Calculated properties

| Crystal | Space group | System | Method | Remark | Result | measured |
|---|---|---|---|---|---|---|
| TiCu2Al | Fm-3m | +1.5% uniaxial strain along [110] | vdW-DF2 | - | volume 15 Å³ per atom | unstrained TiCu2Al (Fm-3m): volume 13.66 Å³/atom (diffraction) |
| C14H18Br2HgN2 | #2 | - | r²SCAN+rVV10 shifted to the HSE06 gap | - | refractive index at 589 nm (at 31° from c) 1.69; refractive index at 589 nm (at 20° from b) 1.75; refractive index at 589 nm (at 24° from a) 1.97 | - |
| copper(II) tetracyanonickelate | #63 | - | DFT-HSE06 | - | sizes of the largest moments within atomic spheres (Cu) 0.76 μB | - |
| Ba8Rh3Ag2 | #12 | - | DFT-r2SCAN | - | magnetisation 0.013 T; spin polarisation at Fermi level -20 % | - |
| Sc2AuS | #63 | - | DFT-r2SCAN | - | volume 19 Å³ per atom | - |
| Sc2BiSbSe6 | #8 | - | r²SCAN+D3(BJ)-ATM | - | energy of formation -1.1 eV per atom | - |
| Ag8SF6 | #148 | - | HSE06+SOC | - | undoped Seebeck coefficient with scattering by density of states (600 K) -902 μV/K; undoped Seebeck coefficient with scattering by density of states (900 K) -601 μV/K | - |
| TiCo4Be3 | #123 | (111) slab, no spin | DFT-r2SCAN | - | work function 4.5 eV | - |
| MgB4 | Pnma | +2.4% biaxial strain in the (001) plane | DFT-HSE06 | - | volume 9 Å³ per atom | unstrained MgB4 (Pnma): volume 9.04 Å³/atom (diffraction) |
| HfZr3O8 | P1 | Nb on Hf's site | DFT-HSE06 | - | transition level above valence band (+1/0) 3.69 eV; transition level below conduction band (+1/0) 1.87 eV; transition level above valence band (0/-1) 4.24 eV; transition level below conduction band (0/-1) 1.32 eV | - |
| LuCoIr2B2 | #65 | - | DFT-r2SCAN | - | interband ε2 (0.5 eV) 68; interband ε2 (0.75 eV) 37; interband ε2 (1 eV) 24; interband ε2 (1.25 eV) 24; interband ε2 (1.5 eV) 25; interband ε2 (2 eV) 21 | - |
| Cu2ZnGeSe2S2 | #31 | copper-site vacancy (V_Cu) | r²SCAN with HSE06 band edges | - | transition level above valence band (0/-1) 0.06 eV; transition level below conduction band (0/-1) 1.40 eV | - |
| Ba3CaF8 | I4/mmm | - | DFT-r2SCAN | - | static permittivity 8 | - |
| stannite copper zinc silicon selenide | - | conduction-band electrons | r²SCAN+SOC | The undoped crystal's own electrons and holes change the coefficient by 10 μV/K or more up to 10¹⁸ per cm³ at 900 K, and the second set's often at heavier doping and lower temperature too. Those values hang on the gap, and on giving electrons and holes the same relaxation time. r2SCAN usually makes a gap too narrow. HSE06 gives these bands a gap of 1.50 eV | Seebeck coefficient at 600 K (doping 1e+18 per cm³) -332 μV/K; Seebeck coefficient at 600 K (doping 1e+19 per cm³) -158 μV/K; Seebeck coefficient at 600 K (doping 1e+20 per cm³) -90 μV/K | - |
| CuAu6Ga | #139 | - | DFT-r2SCAN | - | permittivity at 633 nm (ε1) -13; permittivity at 633 nm (ε2) 4.9 | - |
| IrPt2 | #71 | - | PET-OMat-S (machine-learned potential) | - | lowest optical phonon at the zone centre (negative if imaginary) 97.22 cm⁻¹ | - |
| Ti6AuBi | Pm-3 | - | DFT-r2SCAN | - | plasma frequency 2.21 eV; rms Fermi velocity 2.17 ×10⁵ m/s; resistivity times mean free path 22.7 ×10⁻¹⁶ Ω m² | - |
| Y5PdSb2 | #62 | - | r²SCAN+rVV10 | - | states at the Fermi level per eV per atom of its element (Y 4d) 0.69; states at the Fermi level per eV per atom of its element (Pd 4d) 0.11; states at the Fermi level per eV per atom of its element (Sb 5s) 0.008; states at the Fermi level per eV per atom of its element (Sb 5p) 0.077 | - |
| BiFePtO6 | #163 | at 300 K | r²SCAN+U | - | lattice thermal conductivity within one 100 nm grain (a) 7.0 W/(m K); lattice thermal conductivity within one 100 nm grain (b) 7.0 W/(m K); lattice thermal conductivity within one 100 nm grain (c) 7.5 W/(m K) | - |
| HfFePt2 | #123 | - | DFT-r2SCAN | - | density of states within about 0.4 eV of the Fermi level 0.458 states/eV per atom; spin polarisation near the Fermi level -53.91 %; highest zone-centre vibration of the computed cell 210.4 cm⁻¹; largest spin moment on one atom 2.656 μB | - |
| Rb2LiCoO4 | #70 | - | DFT-HSE06 | - | calculated least direct gap 2.38 eV | - |
| amorphous Ti61Hf31Pb8 oxide | - | - | r²SCAN+rVV10 | a learned potential made the glass; this method failed its lab check; its conductivities tend to be low | Allen-Feldman thermal conductivity at 300 K 0.899 W/(m K); thermal diffusivity at 300 K 0.352 mm²/s | - |
| Sc5ZrCo6 | #65 | - | DFT-r2SCAN | metallic, and in good metals electrons carry most of the heat | bulk over shear modulus 1.58; longitudinal sound speed 5.80 km/s; transverse sound speed 3.40 km/s; mean sound speed 3.77 km/s; Debye temperature 449 K; minimum lattice thermal conductivity 1.1 W/(m K) | - |
| Ba2AlO4 | #139 | on the lattice of Ba2InO4 | SCAN+rVV10 | - | density of states within about 0.2 eV of the Fermi level 0.933 states/eV per atom | - |